First-principles data

AM05 gives Tl2MgH4 (I4/mmm) a density of states within about 0.2 eV of the Fermi level of 0.053 states/eV per atom.

DFT-HSE06 gives K3LuV2O8 (P-3m1) a calculated smallest direct gap of 5.233 eV.

DFT-PBEsol gives the Pd5Ni(101) surface (P4/mmm) (t_film = 5.3 Å) a surface energy of 2.04 J/m2.

r2SCAN with HSE06 band edges gives a Li substitutional on Sr (LiSr) in SrCuScSe2S (Cmcm) a transition level above valence band (0/-1) of 0.02 eV and a transition level below conduction band (0/-1) of 1.59 eV.

DFT-PBEsol predicts that Fe2Si (P-3m1) (uniaxially strained by -0.8% along [0001]) has a lattice constant a of 3.892 Å, a lattice constant c of 4.739 Å, a density of 7.468 g/cm³, a mean distance to the nearest neighbour of 2.355 Å, a shortest distance from Fe to its first shell of neighbours of 2.348 Å and a longest distance from Fe to its first shell of neighbours of 2.402 Å. As measured, unstrained Fe2Si (P-3m1) has a = 3.978, c = 5.069 Å (single crystal, single-crystal X-ray diffraction). As measured, unstrained Fe2Si (phase not stated) has a density of 7 g/cm³.

DFT-r2SCAN predicts that the (150) surface of LaMnSi2 (Cmcm) (ending in Mn over Si) has a surface energy of 1.01 J/m2.

DFT-r2SCAN gives Pd8PtAs2 (C2/m) a reflectance (450 nm) of 55 %, a reflectance (550 nm) of 58 %, a reflectance (633 nm) of 62 % and a reflectance (650 nm) of 63 %.

r2SCAN+rVV10 predicts that SnMoO5 (P-1) has a formation energy of -2.01 eV/atom.

r2SCAN+rVV10 predicts that TeSe5 (C2) has a density of 5.18 g/cm³, an energy above competing phases of 1 meV/atom and a cohesive energy of 2.67 eV/atom.

r2SCAN+rVV10 predicts that C9H19BN4O5 (Cc) has an energy above hull of 266 meV/atom, a cohesive energy of 4.40 eV/atom and a density of 1.57 g/cm³.

DFT-r2SCAN predicts that Ba2Cu5F14 (C2/c) has a formation energy of -2.53 eV/atom.

DFT-r2SCAN gives Ta3CoAl2C (Fd-3m) a formation energy of -0.61 eV/atom.